TiMoCo6 in P-6m2 was studied in PBEsol, where its lowest optical phonon frequency at Γ (imaginary shown as negative) equals 149.2 1/cm, its ab-plane electron-phonon resistivity at 300 K equals 14.73 micro-ohm cm, its ρc (phonon-limited, 300 K) equals 11.40 micro-ohm cm, its EPC constant λ equals 0.217 and its electron mean free path λ (300 K) equals 7.845 nm.
CoTi₂ in No. 225 was studied in PBEsol, where its lowest optical phonon frequency at Γ (imaginary shown as negative) equals 243.8 1/cm.
BeZnS₂ in No. 160 (+0.5% uniaxial strain along [0001]) was studied in PBEsol, where its lowest optical phonon frequency at Γ (imaginary shown as negative) equals 110.6 1/cm, its average lattice thermal conductivity at 300 K equals 27.20 W/m·K, its κL perpendicular to c at 300 K equals 29.29 W/m·K, its κL along the c axis at 300 K equals 23.02 W/m·K and its orientation-averaged phonon thermal conductivity at 300 K for isotopically pure material equals 29.46 W/m·K.
Within PBEsol, Sc₂AlN₃ in No. 164 (+1% biaxial strain in the (10-10) plane) is found to have a lowest optical phonon frequency at Γ (imaginary shown as negative) of 175.6 1/cm, an average lattice thermal conductivity at 300 K of 18.71 W/m·K, a κL perpendicular to c at 300 K of 19.27 W/m·K, a κL along the c axis at 300 K of 17.59 W/m·K and an orientation-averaged phonon thermal conductivity at 300 K for isotopically pure material of 18.71 W/m·K.
MoTaW2 in P4mm was studied in r2SCAN, where its lowest optical phonon frequency at Γ (imaginary shown as negative) equals 119.5 1/cm.
Within PET-MAD-S 1.6 (machine-learned potential), lithium borocarbide in No. 194 (at 12 GPa) is found to have a lowest optical phonon frequency at Γ (imaginary shown as negative) of 198.7 1/cm, an average lattice thermal conductivity at 300 K of 98.15 W/m·K, a κL perpendicular to c at 300 K of 133.3 W/m·K, a κL along the c axis at 300 K of 27.84 W/m·K and an orientation-averaged phonon thermal conductivity at 300 K for isotopically pure material of 121.3 W/m·K.
Within PBEsol, In₂AlN₃ in No. 119 is found to have a lowest optical phonon frequency at Γ (imaginary shown as negative) of 102.8 1/cm, an average lattice thermal conductivity at 300 K of 70.27 W/m·K, a κL perpendicular to c at 300 K of 81.47 W/m·K and an orientation-averaged phonon thermal conductivity at 300 K for isotopically pure material of 70.85 W/m·K.
fluorite-type PtAl2 in Fm-3m (+1.5% biaxial strain in the (110) plane) was studied in MEAM (force field), where its lowest optical phonon frequency at Γ (imaginary shown as negative) equals 309.7 1/cm.
Within PET-MAD-S 1.6 (machine-learned potential), Ba₂ZrTiO₆ in No. 99 (+1% uniaxial strain along [100]) is found to have a lowest optical phonon frequency at Γ (imaginary shown as negative) of 91.59 1/cm.
SrHgO₂ in No. 166 was studied in PBE, where its lowest optical phonon frequency at Γ (imaginary shown as negative) equals 87.76 1/cm.
Pt₂GeSi in No. 123 was studied in PBE, where its lowest optical phonon frequency at Γ (imaginary shown as negative) equals -43.62 1/cm.
Within LDA, GaBAsSb in R3m is found to have a lowest optical phonon frequency at Γ (imaginary shown as negative) of 73.35 1/cm.
Within MEAM (force field), alpha-titanium (-2.4% biaxial strain in the (0001) plane) is found to have a lowest optical phonon frequency at Γ (imaginary shown as negative) of 163.4 1/cm.
Within PBEsol, GaCu₂ in No. 139 is found to have a lowest optical phonon frequency at Γ (imaginary shown as negative) of 168.9 1/cm.
MnP-type nickel monosilicide was studied in PBEsol, where its lowest optical phonon frequency at Γ (imaginary shown as negative) equals 158.7 1/cm.
Measurements on unstrained BAs (F-43m) find a thermal conductivity of 1200 W/(m K) (300 K). Measurements on unstrained BAs (zincblende, F-43m) find a thermal conductivity of 1300 W/(m K) (single crystal, 298 K, nearly defect-free) and a thermal conductivity of 1300 W/(m K) (single crystal, 298 K). Within PBEsol, cubic BAs in F-43m (+3% biaxial strain in the (001) plane) is found to have a lowest optical phonon frequency at Γ (imaginary shown as negative) of 658.5 1/cm, an average lattice thermal conductivity at 300 K of 1029 W/m·K, a κL perpendicular to c at 300 K of 1046 W/m·K, a κL along the c axis at 300 K of 993.8 W/m·K and an orientation-averaged phonon thermal conductivity at 300 K for isotopically pure material of 1165 W/m·K.
Ga₂TeSe in No. 187 (at 4 GPa) was studied in PET-OMat-S+D3(BJ) (machine-learned potential), where its lowest optical phonon frequency at Γ (imaginary shown as negative) equals 31.17 1/cm.
Within PBEsol, NaN3 in R-3m (at 6 GPa) is found to have a lowest optical phonon frequency at Γ (imaginary shown as negative) of 147.6 1/cm.
Within PET-OMat-S (machine-learned potential), WMoIrCu in No. 25 is found to have a lowest optical phonon frequency at Γ (imaginary shown as negative) of 94.54 1/cm.
Within revPBE, KZnP in No. 194 (-1% biaxial strain in the (0001) plane) is found to have a lowest optical phonon frequency at Γ (imaginary shown as negative) of 49.41 1/cm.
Within PET-OMAD-S (machine-learned potential), B3N2P in I-4m2 is found to have a lowest optical phonon frequency at Γ (imaginary shown as negative) of 358.1 1/cm, an average lattice thermal conductivity at 300 K of 199.4 W/m·K, a κL perpendicular to c at 300 K of 228.7 W/m·K and an orientation-averaged phonon thermal conductivity at 300 K for isotopically pure material of 224.4 W/m·K.
Within PET-OMAD-S (machine-learned potential), TiNbSiGe in Cmm2 is found to have a lowest optical phonon frequency at Γ (imaginary shown as negative) of -30.08 1/cm.
Al₂PSb in No. 160 was studied in PBEsol, where its lowest optical phonon frequency at Γ (imaginary shown as negative) equals 69.83 1/cm.
Within LDA, GaBP₂ in No. 156 is found to have a lowest optical phonon frequency at Γ (imaginary shown as negative) of 111.9 1/cm.
In the lab, Zr (P63/mmc) at ambient pressure shows a resistivity of 42.9 μΩ cm (298 K) and an electron–phonon coupling constant of 0.41 (empirical value). In the lab, Zr (hcp, P63/mmc) at ambient pressure shows a resistivity of 41.7 μΩ cm (298 K). hexagonal close-packed zirconium (at 6 GPa) was studied in r2SCAN, where its lowest optical phonon frequency at Γ (imaginary shown as negative) equals 82.20 1/cm, its ab-plane electron-phonon resistivity at 300 K equals 44.51 micro-ohm cm, its ρc (phonon-limited, 300 K) equals 36.16 micro-ohm cm, its EPC constant λ equals 0.600 and its electron mean free path λ (300 K) equals 3.816 nm.
Ti₂TaRu₃ in No. 123 was studied in PET-OMat-S (machine-learned potential), where its lowest optical phonon frequency at Γ (imaginary shown as negative) equals 92.36 1/cm.
nitratine (NaNO3) in R-3c (at 5 GPa) was studied in PBEsol, where its lowest optical phonon frequency at Γ (imaginary shown as negative) equals 26.94 1/cm.
YGa₂ in No. 191 (on the lattice of YSi2) was studied in PBEsol (remark: doubtful), where its lowest optical phonon frequency at Γ (imaginary shown as negative) equals 42.46 1/cm.
Within PBEsol, Mg2AsI in R3m (+3% biaxial strain in the (0001) plane, other dimensions held) is found to have a lowest optical phonon frequency at Γ (imaginary shown as negative) of 43.02 1/cm.
Within r2SCAN, TaMoN in No. 160 is found to have a lowest optical phonon frequency at Γ (imaginary shown as negative) of 92.59 1/cm, an ab-plane electron-phonon resistivity at 300 K of 50.86 micro-ohm cm, a ρc (phonon-limited, 300 K) of 47.71 micro-ohm cm, an EPC constant λ of 0.918 and an electron mean free path λ (300 K) of 2.257 nm.
When unstrained ZrN (Fm-3m) is measured, the resistivity is 13.5 μΩ cm (298 K, conductivity) and the electron–phonon coupling constant is 0.6266 (by McMillan's formula). When unstrained ZrN (NaCl type, Fm-3m) is measured, the resistivity is 13.6 μΩ cm (298 K). Within PBEsol, cubic zirconium nitride (-0.75% biaxial strain in the (001) plane) is found to have a lowest optical phonon frequency at Γ (imaginary shown as negative) of 494.6 1/cm, an ab-plane electron-phonon resistivity at 300 K of 10.34 micro-ohm cm, a ρc (phonon-limited, 300 K) of 11.51 micro-ohm cm, an EPC constant λ of 0.676 and an electron mean free path λ (300 K) of 6.335 nm.
Within PBEsol, NbTaW2 in P4/mmm is found to have a lowest optical phonon frequency at Γ (imaginary shown as negative) of 142.7 1/cm, an ab-plane electron-phonon resistivity at 300 K of 4.665 micro-ohm cm, a ρc (phonon-limited, 300 K) of 4.684 micro-ohm cm, an EPC constant λ of 0.281 and an electron mean free path λ (300 K) of 15.58 nm.